V6Ge5 (space group Ibam, No. 72) by DFT (r2SCAN) => density of electronic states at ε_F 0.53 per eV per atom
Bi3TiTaO9 (space group P21, No. 4) by DFT (r2SCAN) => nearest-neighbour Ti–O distance 1.78 angstrom, nearest-neighbour Ta–O distance 1.86 angstrom, nearest-neighbour Bi–O distance 2.18 angstrom
Ta2O5 glass, tungsten on the tantalum site (W_Ta), mean over sites, Fermi level at the valence band's top, against bcc W and bcc Ta by DFT (r2SCAN) (remark: the same calculation in HSE06 failed its lab check; a learned potential made the glass) => ΔH_f of the defect, charge state +1 0.50 eV, ΔH_f of the defect, charge state 0 3.53 eV, ΔH_f of the defect, charge state -1 7.07 eV, ΔH_f of the defect, charge state -2 10.84 eV
TiAl3-type Pd3In (space group I4/mmm), Ir substituting for In, 1 in 8 by DFT (r2SCAN) => substitutional energy 2.89 eV
BaSi2O2N2 (space group Cmc21, No. 36) by DFT (r2SCAN) => nitrogen 2p occupation number per atom 4.6, VBM-referenced center of mass of the occupied N 2p partial DOS -3.38 eV
CdAlAsSe (space group R3m, No. 160) by DFT (r2SCAN) => one-dimensional root-mean-square displacement of aluminum at 0 K 5.3 pm, one-dimensional root-mean-square displacement of aluminum at room temperature 10.1 pm, one-dimensional root-mean-square displacement of arsenic at 0 K 4.2 pm, one-dimensional root-mean-square displacement of arsenic at room temperature 9.7 pm, one-dimensional root-mean-square displacement of selenium at 0 K 4.4 pm, one-dimensional root-mean-square displacement of selenium at room temperature 11.5 pm
CaRu2B2 (space group C2/c, No. 15) by DFT (r2SCAN) => 3d-projected local density of states at the Fermi level per eV per calcium atom 0.14, 4d-projected local density of states at the Fermi level per eV per ruthenium atom 0.76, 2p-projected local density of states at the Fermi level per eV per boron atom 0.12
Zn3In (space group Cmcm, No. 63) by DFT-PBEsol => theoretical VBM–CBM gap 0.00 eV
CaO2 (space group C2/c, No. 15) by DFT (r2SCAN) => position of the strongest infrared absorption band 307 1/cm, intensity of the strongest infrared line 339 km/mol, IR intensity summed over all modes 965 km/mol, frequency of the highest polar LO mode 500 1/cm
Ir2CoGa (space group P4/mmm) by DFT (r2SCAN) => reflectance at 450 nm 55 %, reflectance at 550 nm 54 %, reflectance at 633 nm 52 %, reflectance at 650 nm 53 %
CsVP2S7 (space group C2) by DFT (r2SCAN) => electric field gradient V_zz at Cs 5.25 ×10²¹ V/m², quadrupole asymmetry parameter for cesium 0.55, Cs quadrupolar coupling constant C_Q (absolute value) 0.436 MHz, Cs NQR frequency ν_NQR (highest line) 0.090 MHz, electric field gradient V_zz at V -7.57 ×10²¹ V/m², quadrupole asymmetry parameter for vanadium 0.21
Ba3MgTa2O9 (space group P-3m1), on the r2SCAN structure by TASK => theoretical VBM–CBM gap 4.52 eV
Sr6SnO8 (space group Fm-3m), Li on Sr's site by r2SCAN with HSE06 band edges (remark: further charges may be stable) => (-/0) level relative to the valence band maximum 1.23 eV, (-/0) level's depth below the conduction band minimum 2.73 eV
Sr2SnGeN (space group P21/m, No. 11) by hybrid DFT (HSE06) => theoretical VBM–CBM gap 0.00 eV
SnGe3Te4 (space group Pmmm) by r2SCAN+rVV10 => rigidity modulus 40.1 GPa, tensile modulus 95.4 GPa, Poisson's ratio 0.19, density 6.37 g/cm³, bulk modulus −V(∂P/∂V) 51.4 GPa, A^U 2.0 [experiment: SnGe3Te4 (alloy, R3m): shear modulus 16.5 GPa (resonant ultrasound spectroscopy at room temperature), Young's modulus 42.9 GPa (resonant ultrasound spectroscopy at room temperature), Poisson's ratio 0.29 (resonant ultrasound spectroscopy at room temperature), bulk modulus 34 GPa (resonant ultrasound spectroscopy at room temperature)]
Ta2Nb3Mo2 (space group R-3m, No. 166) by DFT (r2SCAN) => ρ_a(300 K) 16 uOhm cm, resistivity parallel to c at room temperature 17 uOhm cm